Simulation summary

Formula	Space group	System	Theory	Result	lab value
A-type yttrium(III) oxide	P3̄m1	uniaxially strained by -3% along [112̄0]	HSE06	a 3.691 Å; unit cell dimension c 5.872 Å; mass density 5.580 g/cc; mean nearest-neighbour distance 2.247 Å; shortest O nearest-neighbour distance 2.187 Å; longest O–X distance (X = first-shell neighbor) 2.721 Å	unstrained Y2O3 (Ia-3): density 5.01 g/cm³ (298 K)
FeV₅(PO₄)₆	P1	-	r2SCAN+U	formation energy per atom -2.46 eV per atom	-
Nb₃SBr₇	P3m1	-	r2SCAN+rVV10	B/G 1.68; compressional wave velocity 3.40 km/s; transverse speed of sound 1.96 km/s; average sound velocity 2.18 km/s; ΘD 221 K; minimum lattice thermal conductivity 0.47 W m⁻¹ K⁻¹	-
tetragonal scheelite bismuth orthovanadate	I4₁/a	vacant Bi site (Va_Bi)	r2SCAN with HSE06 band edges	no-phonon line energy for electron trapping by the defect in charge state +3 2.95 eV; classical CC-diagram barrier to nonradiative electron trapping by a defect of charge +3 0.02 eV	-
weberite-type La₃TaO₇	-	n-type carriers	HSE06 with spin–orbit coupling	maximum power factor divided by relaxation time at 300 K 11 ×10¹⁰ W/(m K² s); maximum power factor divided by relaxation time at 600 K 19 ×10¹⁰ W/(m K² s); maximum power factor divided by relaxation time at 900 K 26 ×10¹⁰ W/(m K² s)	-
L12 CrPt3	Pm-3m	(100) surface, ending in 2 Pt over CrPt	r2SCAN	work function φ 5.41 eV	-
Ba₅AlI₅	C2/m	-	r2SCAN+rVV10	density of states at the Fermi energy 0.27 per eV per atom	-
Co2Al5	P63/mmc	-	r2SCAN	phonon cut-off frequency ν_max 475 cm^-1; average phonon frequency 268 cm^-1; Debye temperature θD from the average phonon frequency 513 K; largest gap in the phonon spectrum 19 cm^-1; zero-point energy (ZPE) 49.8 meV/atom; specific heat cv at 298 K 0.596 J/g·K	Debye temperature 601 K (single crystal, calorimetric, relaxation calorimetry)
HfSeS	C2/m	-	r2SCAN+rVV10	hull distance 12 meV/atom; cohesive energy of the solid 5.82 eV per atom; mass density 6.52 g/cc; formation energy with SOC -1.661 eV per atom	-
CuGaRhO4	P4122	-	r2SCAN	magnetization 0.16 T; DOS spin polarization at EF -100 %	-
CdInPTe	R3m	-	PBEsol	lowest Γ-point phonon frequency excluding acoustic modes (imaginary reported as negative) 36.11 cm^-1	-
Y₆GaBi₂	P6̄2m	(112̄0) face, Y termination above 2 Y	r2SCAN+rVV10	work function φ 3.20 eV	-
Ba₂Ag₂ThSe₅	C2/m	-	r2SCAN+rVV10 shifted to the HSE06 gap	long-wavelength refractive index 2.56; optical permittivity ε_opt 6.56; refractive index at 589 nm 2.79; birefringence in the long-wavelength limit 0.065; Δn at 589 nm 0.103; optical absorption edge at 1 μm⁻¹ (direct transitions only) 1.99 eV	-
Ba₄Pt₂Cl	R3̄m	-	r2SCAN+rVV10	calculated energy gap including spin-orbit interaction 0.00 eV	-
SrIrV₂O₈	P3̄m1	-	r2SCAN	electronic density of states N(EF) with SO coupling 0.36 per eV per atom	-
Mg₂Cd₂TeSe₃	C2	vacant Cd site (VCd)	r2SCAN+rVV10 with HSE06 band edges	no-phonon line energy for electron trapping by the defect in charge state -1 0.79 eV; Franck-Condon shift dFC for capture of an electron by a center of charge -1 0.41 eV; mean phonon energy ħω for electron capture at q = -1 22 meV; S (Huang–Rhys, lower bound) for e⁻ capture at q = -1 18.6; classical CC-diagram barrier to nonradiative electron trapping by a defect of charge -1 0.09 eV; photoluminescence peak energy for radiative recombination of a conduction-band electron with the defect in charge state -1 0.38 eV	-